With r2SCAN+rVV10, we obtain for amorphous In65Hf24Zr11 oxide (remark: a learned potential made the glass) a S_vib at room temperature of 2.62 k_B per atom and a ZPVE of 62.3 meV/atom.
Calculations on Hf2ZrB6 [P6/mmm] with r2SCAN yield an energy above the convex hull of 1 meV/atom, a crystal binding energy relative to isolated atoms of 7.24 eV per atom, an electronic DOS g(E_F) of 0.08 per eV per atom, a bare linear specific-heat coefficient γ_b of 1.80 mJ/(mol K²), a mass per unit volume of 9.45 g cm⁻³ and a formation energy E_f calculated with spin–orbit coupling (SOC) of -1.066 eV per atom.
Calculations on CaMg3O4 [Cmmm] with r2SCAN yield a wavenumber of the lowest-lying optical phonon at the Brillouin zone centre (negative if imaginary) of 209.0 1/cm, an average linear CTE at room temperature of 11.54 ppm/°C, a Grüneisen constant γ at room temperature of 1.708, an isobaric heat capacity at room temperature of 157.04 J/(mol K) and an entropy at 298.15 K of 124.88 J/(mol K).
With r2SCAN, we obtain for Pd15PtBi4 [P4/mmm] an energy above the convex hull of 15 meV/atom, a crystal binding energy relative to isolated atoms of 4.01 eV per atom, an electronic DOS g(E_F) of 0.37 per eV per atom, a bare linear specific-heat coefficient γ_b of 17.6 mJ/(mol K²), a mass per unit volume of 13 g cm⁻³ and a formation energy E_f calculated with spin–orbit coupling (SOC) of -0.146 eV per atom.
Calculations on rhombohedral Sc₄IrCoPt₂ [R3̄m] with PBEsol+DMFT yield a coefficient of the T-linear term in the electronic heat capacity of 20.912 mJ/(mol K²).
With PBEsol+DMFT, we obtain for rutile-type ruthenium(IV) oxide (RuO2) (-2.25% equibiaxial strain in (001)) a coefficient of the T-linear term in the electronic heat capacity of 10.983 mJ/(mol K²). When RuO2 (P42/mnm) is measured, the Sommerfeld coefficient is 5.13 mJ/(mol K²) (from 1.1 to 10 K, from the heat capacity, on a single crystal).
Calculations on orthorhombic LaIr [Cmcm] with r2SCAN yield an energy above the convex hull of 61 meV/atom, a crystal binding energy relative to isolated atoms of 6.27 eV per atom, an electronic DOS g(E_F) of 0.20 per eV per atom, a bare linear specific-heat coefficient γ_b of 0.96 mJ/(mol K²), a mass per unit volume of 11.46 g cm⁻³ and a formation energy E_f calculated with spin–orbit coupling (SOC) of -0.705 eV per atom.
Calculations on amorphous Si32Al28B20Zn20 oxide with r2SCAN+rVV10 (remark: a learned potential made the glass) yield a S_vib at room temperature of 1.85 k_B per atom and a ZPVE of 98.5 meV/atom.
With r2SCAN, we obtain for orthorhombic La₃Ni₄Si₄ [Immm] an energy above the convex hull of 11 meV/atom, a crystal binding energy relative to isolated atoms of 5.22 eV per atom, an electronic DOS g(E_F) of 0.79 per eV per atom, a bare linear specific-heat coefficient γ_b of 20.4 mJ/(mol K²) and a mass per unit volume of 6.24 g cm⁻³.
With PBEsol+DMFT, we obtain for a (110) slab of tetragonal CoCu₂Al₂ [I4mm] (6.3 Å thick film) a coefficient of the T-linear term in the electronic heat capacity of 19.080 mJ/(mol K²).
With r2SCAN, we obtain for tetragonal Hf₃Co₅B₂ [P4/mbm] an energy above the convex hull of 24 meV/atom, a crystal binding energy relative to isolated atoms of 5.99 eV per atom, an electronic DOS g(E_F) of 0.28 per eV per atom, a bare linear specific-heat coefficient γ_b of 6.6 mJ/(mol K²), a mass per unit volume of 11.6 g cm⁻³ and a formation energy E_f calculated with spin–orbit coupling (SOC) of -0.488 eV per atom.
Calculations on orthorhombic CrCl₂ (chromium(II) chloride) [Pnnm] with r2SCAN+U yield a heat capacity at constant volume (50 K) of 24.9 J/(mol K), a heat capacity at constant volume (100 K) of 45.9 J/(mol K), a heat capacity at constant volume (200 K) of 63.9 J/(mol K), a heat capacity at constant volume (298 K) of 69.3 J/(mol K), a heat capacity at constant volume (600 K) of 73.5 J/(mol K) and a heat capacity at constant volume (1000 K) of 74.4 J/(mol K). Experimentally, CrCl2 (Pnnm) has a heat capacity of 70.6 J/(mol K) (298 K).